linear response in PBEsol predicts that Ti2NbAs (space group P4_2/mmc, tetragonal) has an electron-phonon coupling λ of 1.20.
linear response in r2SCAN predicts that MoH (space group P63/mmc) has an electron-phonon coupling λ of 0.56.
linear response in PBEsol predicts that BaIr2BP (space group I4mm) has an electron-phonon coupling λ of 0.22.
linear response in PBEsol gives PdPtSi (space group I-4m2, tetragonal) an electron-phonon coupling λ of 0.23.
linear response in PBEsol predicts that Ti2RuIr (space group Fm-3m) has an electron-phonon coupling λ of 1.32.
linear response in PBEsol gives YRhSi2 (space group Cmcm, orthorhombic) an electron-phonon coupling λ of 0.65.
linear response in PBEsol gives Mo2H3 (space group P-3m1, trigonal) an electron-phonon coupling λ of 0.40.
Experiment gives LiPd2Si (Fm-3m) an electron–phonon coupling constant of 0.49 (full Heusler L21, ceramic, by McMillan's formula, heat capacity with McMillan formula). linear response in PBEsol gives Heusler LiPd2Si an electron-phonon coupling λ of 0.48.
linear response in PBEsol predicts that Sc2ZrP2H2 (space group R-3m, rhombohedral) has an electron-phonon coupling λ of 0.19.
linear response in PBEsol predicts that AcNiSn2 (space group Cmcm, orthorhombic) has an electron-phonon coupling λ of 0.35.
linear response in r2SCAN gives Nb6SnSb (space group Pm-3) an electron-phonon coupling λ of 1.37.
linear response in r2SCAN predicts that LiIr2Si (space group Fm-3m, cubic) has an electron-phonon coupling λ of 0.14.
linear response in PBEsol gives InBi (space group P4/nmm, tetragonal) an electron-phonon coupling λ of 0.39.
linear response in PBEsol predicts that SrAuBi (space group P63mc) has an electron-phonon coupling λ of 0.06.
linear response in PBEsol predicts that Ra2AuHg (space group Fm-3m) has an electron-phonon coupling λ of 0.72.
Measurements on Nb3Sn (Pm-3n) find an electron–phonon coupling constant of 1.8 (A15). linear response in PBEsol gives cubic Nb3Sn an electron-phonon coupling λ of 2.69.